Computed values

PET-OMat-S (machine-learned potential) predicts that Cr2P [Fm-3m] has a volume of 13.9 Å³/atom. Measurements on Cr2P (Imm2) find a volume of 12.10 Å³/atom (diffraction).

r2SCAN gives HfTiSi4 [F222] a lattice constant a of 4.912 Å, a lattice constant b of 8.422 Å, a lattice constant c of 8.727 Å, a density of 6.232 g/cm³, a mean distance to the nearest neighbour of 2.583 Å and a shortest distance from Si to its first shell of neighbours of 2.563 Å.